Values from experiment

According to lab measurements, Li8Be5B6O18 (P-1, 74 atoms per cell, 293 K, diffraction) has a unit cell volume of 630 Å³.
In the laboratory, Yb2In13Pd6 (C2/m, Z = 2, diffraction) shows a unit cell volume of 865 Å³.
In the laboratory, LiMn1.5Zn0.5O4 (alloy, cation-ordered spinel, P213, Z = 8, powder, nominal composition, X-ray diffraction) shows a unit cell volume of 548 Å³.
According to lab measurements, CrCdF6 (R-3, hexagonal axes, 24 atoms per cell, diffraction) has a unit cell volume of 322 Å³.